First-principles data

Task: estimate the GW (G0W0@r2SCAN) result for ZnGa$_{2}$TeS$_{3}$ [P1, #1] (start: r²SCAN).
Answer: theoretical VBM–CBM gap 3.02 eV

Task: estimate the HSE06 result for KCuCl2 [R-3m].
Answer: theoretical VBM–CBM gap 4.78 eV

Task: estimate the HSE06 result for Hg$_{2}$V$_{3}$Br$_{8}$ [C2/m, #12].
Answer: theoretical VBM–CBM gap 0.21 eV

Q: What does HSE06 give for Hf$_{2}$OsAl$_{3}$ [P6$_{3}$/mmc, #194]?
A: The theoretical VBM–CBM gap is 0.00 eV.

Task: estimate the HSE06 result for HfZnGa$_{2}$ [P4/mmm, #123].
Answer: theoretical VBM–CBM gap 0.00 eV

Q: What does HSE06 give for Ru$_{2}$ZnGe [Fm$\bar{3}$m, #225]?
A: The theoretical VBM–CBM gap is 0.00 eV.

Q: What does HSE06 give for Mo$_{2}$Ta$_{2}$S$_{3}$Te$_{5}$ [P3m1, #156]?
A: The theoretical VBM–CBM gap is 0.00 eV.

Q: What does r2SCAN+U give for NiAu$_{2}$GaO$_{4}$ [P$\bar{3}$m1, #164]?
A: The theoretical VBM–CBM gap is 0.00 eV.

Q: What does rSCAN give for ZnTe [P6$_{4}$22, #181] (under biaxial strain of -1.2% in the (11$\bar{2}$0) plane)?
A: The theoretical VBM–CBM gap is 0.91 eV.
Experiment gives unstrained ZnTe (cubic, F-43m) a band gap of 2.26 eV (300 K).

Task: estimate the HSE06 result for BaMn$_{3}$(BO$_{3}$)$_{4}$ [R32, #155].
Answer: theoretical VBM–CBM gap 0.00 eV

Q: What does HISS give for Rb4PbP2 [R-3m]?
A: The theoretical VBM–CBM gap is 0.00 eV.

Q: What does GGA-PBEsol give for Cs$_{2}$AuI$_{3}$Br$_{2}$ [P$\bar{1}$, #2]?
A: The theoretical VBM–CBM gap is 0.25 eV.

Task: estimate the HSE06+D3 result for GaSeBr [P2$_{1}$/m, #11] (in the unit cell of GaSeCl).
Answer: theoretical VBM–CBM gap 2.84 eV

Task: estimate the HSE06 result for MgMoTeO$_{6}$ [P312, #149] (in the unit cell of MgMnTeO$_{6}$).
Answer: theoretical VBM–CBM gap 1.23 eV

Task: estimate the HSE06 result for Cs2NbTe3 [Cmcm].
Answer: theoretical VBM–CBM gap 1.38 eV

Task: estimate the r2SCAN+rVV10 result for Ag2Cl8IrRb [P-1, triclinic].
Answer: theoretical VBM–CBM gap 0.00 eV

Task: estimate the GW (G0W0@r2SCAN) result for CdSnP$_{2}$ chalcopyrite.
Answer: theoretical VBM–CBM gap 1.17 eV
Experimentally, it has a band gap of 1.14 eV.

Task: estimate the TASK result for BeCdSi$_{2}$As$_{4}$ [I$\bar{4}$, #82] (-2.25% axial strain along [001] at fixed cross-section).
Answer: theoretical VBM–CBM gap 1.94 eV

Q: What does r²SCAN give for MgTiCu$_{4}$In$_{2}$ [P4/mmm, #123]?
A: The theoretical VBM–CBM gap is 0.00 eV.

Task: estimate the r²SCAN result for Pd$_{4}$PtAu$_{7}$ [P$\bar{3}$m1, #164].
Answer: theoretical VBM–CBM gap 0.00 eV

Task: estimate the HSE06 result for FrEu$_{2}$Cr$_{2}$F$_{11}$ [I4/mmm, #139].
Answer: theoretical VBM–CBM gap 1.77 eV

Q: What does WC give for MgHgS$_{2}$ [R3m, #160]?
A: The theoretical VBM–CBM gap is 0.66 eV.

Task: estimate the r2SCAN+rVV10 result for CsRb2CuO2 [I4/mmm].
Answer: theoretical VBM–CBM gap 1.66 eV

Q: What does HSE06 give for Tl$_{2}$SrVCl$_{6}$ [R$\bar{3}$, #148]?
A: The theoretical VBM–CBM gap is 3.53 eV.

Q: What does HISS+SOC give for PtS [P4$_{2}$/m, #84] (under biaxial strain of -1.5% in the (001) plane)?
A: The theoretical VBM–CBM gap is 1.90 eV.
As measured, unstrained PtS (P42/mmc) has an optical gap of 0.8 eV (300 K, direct).

Task: estimate the HSE06 result for NaNdP$_{2}$S$_{6}$ [P$\bar{1}$, #2] (remark: 4f levels left out).
Answer: theoretical VBM–CBM gap 3.58 eV

Q: What does HSE06 give for Ca$_{2}$RuP$_{4}$ [Pbca, #61]?
A: The theoretical VBM–CBM gap is 1.00 eV.

Q: What does HSE06 give for Tm$_{2}$GeAt$_{2}$ [P$\bar{3}$m1, #164] (remark: 4f levels left out)?
A: The theoretical VBM–CBM gap is 0.49 eV.

Q: What does TM give for Ag$_{5}$SbO$_{4}$Se [P4/nmm, #129]?
A: The theoretical VBM–CBM gap is 0.00 eV.

Task: estimate the GW (G0W0@r2SCAN) result for SrBe$_{2}$N$_{2}$ [I4/mcm, #140].
Answer: theoretical VBM–CBM gap 3.58 eV

Q: What does GW (G0W0@r2SCAN) give for Sn$_{2}$Nb$_{2}$O$_{7}$ [C2/m, #12]?
A: The theoretical VBM–CBM gap is 3.11 eV.
When Sn2Nb2O7 (Fd-3m) is measured, the band gap is 2.3 eV (powder, diffuse reflectance absorption edge).

Q: What does r²SCAN give for a SrLa$_{2}$P(11$\bar{2}$0) slab [R3m, #160] (4.1 Å thick film)?
A: The theoretical VBM–CBM gap is 0.00 eV.